At the HSE06 level, scandium oxyfluoride (space group Pbcm, No. 57) shows a volume of 11.5 Å³/atom. In the lab, ScOF (P21/c) shows a volume of 11.46 Å³/atom (diffraction).
According to r²SCAN, alpha-ThC2 (space group C2/c) has a volume of 15.7 Å³/atom. Experiment gives ThC2 (C2/c) a volume of 14.69 Å³/atom (diffraction).
At the r²SCAN level, CrHfS$_{3}$ (space group Pna2$_{1}$, No. 33) shows a volume of 19.4 Å³/atom.
At the r²SCAN level, Nb$_{4}$NiGa (space group P4/mcc, No. 124) shows a volume of 16.4 Å³/atom.